{"compound": "BeSO4", "space_group": "I-4", "system": "+2.4% biaxial strain in the (001) plane", "method": "PBEsol", "c33 [GPa]": 80.60, "c44 [GPa]": 30.72, "strain energy [meV atom⁻¹]": 1.472, "mean in-plane stress σ∥ (positive = tensile) [GPa]": 1.058, "Poisson's ratio from the Hill-averaged bulk and shear moduli": 0.100, "polycrystalline longitudinal elastic wave velocity vl [km s⁻¹]": 5.482}
{"compound": "W₂TaC₃", "space_group": "#187", "method": "r2SCAN", "frequency of the lowest Γ-point optical mode (negative values denote imaginary frequencies) [cm^-1]": 122.7, "ρab (phonon-limited, 300 K) [μΩ·cm]": 20.43, "300 K lattice-scattering resistivity along c [μΩ·cm]": 105.4, "electron-phonon coupling strength λ": 0.435, "mean free path le of conduction electrons at 300 K [nm]": 5.726}
{"compound": "zinc-blende CdS", "space_group": "F-43m", "measured": "CdS (phase not stated): hole mass 0.8 m_e (weighted average)", "method": "GLLB-SC", "direction-averaged hole mass mh (harmonic mean) [mₑ]": 0.380}
{"compound": "Mn₃V₂SbO₁₂", "space_group": "#9", "method": "r2SCAN+U", "ρ [g/cm3]": 5.11, "energy above the convex hull of competing phases [meV atom⁻¹]": 34}
{"compound": "potassium azide", "space_group": "#166", "method": "r2SCAN+D3(BJ)", "computed band gap [eV]": 4.7}
{"compound": "Co3O4", "space_group": "P2/m", "measured": "Co3O4 (Fd-3m): cohesive energy 3162 kJ/mol (298 K); Co3O4 (cubic, Fd-3m): density 6.11 g/cm³ (298 K)", "method": "r2SCAN+rVV10", "ρ [g/cm3]": 6.13, "energy above the convex hull of competing phases [meV atom⁻¹]": 174, "atomisation energy per atom [eV/atom]": 5.00}
{"compound": "HfMoSi", "space_group": "#156", "method": "PET-OMAD-S (machine-learned potential)", "volume [A^3/atom]": 17}
{"compound": "rock-salt rubidium fluoride", "system": "external pressure of 3 GPa", "measured": "RbF (NaCl type, Fm-3m) at ambient pressure: bulk modulus 27.3 GPa", "method": "PBE", "bulk modulus B0 [GPa]": 39}
{"compound": "Be₂PN₃", "space_group": "#36", "method": "r2SCAN", "energy above the convex hull of competing phases [meV atom⁻¹]": 35, "atomisation energy per atom [eV/atom]": 5.36}
{"compound": "Li₃AgS₂", "space_group": "#72", "method": "HSE06", "computed minimum direct band gap [eV]": 3.13}
{"compound": "BaSbH", "space_group": "#129", "method": "r2SCAN+rVV10", "ρ [g/cm3]": 4.97, "atomisation energy per atom [eV/atom]": 3.14, "electronic density of states at the Fermi level N(EF) [per eV per atom]": 0.168}
{"compound": "NiRhF6", "space_group": "R-3", "method": "PBE", "magnetic moment [Bohr magnetons per atom]": 0.4}
{"compound": "MgZn₂O₃", "space_group": "#119", "system": "+2% (100) biaxial strain", "method": "PBEsol", "frequency of the lowest Γ-point optical mode (negative values denote imaginary frequencies) [cm^-1]": 116.8, "mean κ_lat (T = 300 K) [W m-1 K-1]": 28.96, "κL perpendicular to c at 300 K [W m-1 K-1]": 31.98, "orientation-averaged phonon thermal conductivity at 300 K for isotopically pure material [W m-1 K-1]": 30.90}
{"compound": "Na₂Be₃H₈", "space_group": "#5", "method": "r2SCAN", "computed band gap [eV]": 4.9}
{"compound": "SrZrN2", "space_group": "R-3m", "system": "-2.4% biaxial strain in the (0001) plane", "method": "PET-MAD-S 1.6 (machine-learned potential)", "frequency of the lowest Γ-point optical mode (negative values denote imaginary frequencies) [cm^-1]": 117.4}
{"compound": "ordered MgS₀.₅Te₀.₅", "space_group": "#115", "method": "PET-MAD-S 1.6 (machine-learned potential)", "mean κ_lat (T = 300 K) [W m-1 K-1]": 16.63, "κL perpendicular to c at 300 K [W m-1 K-1]": 18.00, "c-axis lattice thermal conductivity at 300 K [W m-1 K-1]": 13.90, "orientation-averaged phonon thermal conductivity at 300 K for isotopically pure material [W m-1 K-1]": 17.88}
{"compound": "zinc monoxide", "space_group": "#216", "system": "-1.2% (001) biaxial strain", "measured": "unstrained ZnO (P63mc): volume 11.90 Å³/atom (293 K, diffraction)", "method": "PBEsol", "volume [A^3/atom]": 12}
{"compound": "MgMoO4·H2O", "space_group": "C2/c", "method": "r2SCAN+U, scaled to measurement", "Mn²⁺ luminescence energy from r2SCAN+U [eV]": 1.57}
{"compound": "AcBO₃", "space_group": "#11", "method": "r2SCAN+rVV10", "ρ [g/cm3]": 6.88, "energy above the convex hull of competing phases [meV atom⁻¹]": 21, "atomisation energy per atom [eV/atom]": 7.13}
{"compound": "TaWRuC", "space_group": "#187", "method": "PET-MAD-S 1.6 (machine-learned potential)", "frequency of the lowest Γ-point optical mode (negative values denote imaginary frequencies) [cm^-1]": 42.78}
{"compound": "PbHfSe₃", "space_group": "#11", "method": "HSE06", "computed minimum direct band gap [eV]": 1.13}
{"compound": "Ti₃HfCN₃", "space_group": "#99", "method": "SevenNet-0 (machine-learned potential)", "bulk modulus B0 [GPa]": 281}
{"compound": "Hf3GeO8", "space_group": "P2/c", "method": "r2SCAN", "computed band gap [eV]": 4.9}
{"compound": "copper antimony diselenide", "space_group": "#62", "method": "a calculation of effective masses (r2SCAN on HSE06+D3's structure, without spin-orbit coupling)", "hole effective mass in the lightest direction [mₑ]": 0.29, "largest principal effective mass of holes [mₑ]": 0.62, "separation ΔE between the top valence band and the next lower band at the hole band edge [eV]": 0.76, "minimum CB to CB+1 separation ΔE_min around the CBM [eV]": 0.08, "smallest separation ΔE_min to the next band for near-edge hole states [eV]": 0.44}